First-principles data

According to r2SCAN meta-GGA, HfGe (Pnma) has a calculated band gap of 0.00 eV. Experimentally, it has a band gap of 0 eV (metallic, no gap).
According to DFT (PBEsol), LiMgIr4Sn4 (Pmm2) (1 + 1 superlattice) has a density of states within about 0.4 eV of the Fermi level of 0.416 states/eV per atom.
At the DFT (PBEsol) level, scheelite SrWO4 (I41/a) (-1.5% uniaxial strain along [110]) shows an energy relative to the unstrained cell of 1.037 meV/atom and a uniaxial stress, positive in tension of -1.522 GPa.
According to r²SCAN+rVV10, BrCsI2 (Pnma, No. 62) has a mean Bader charge (Cs) of 0.83 e, a mean Bader charge (I) of -0.12 e and a mean Bader charge (Br) of -0.59 e.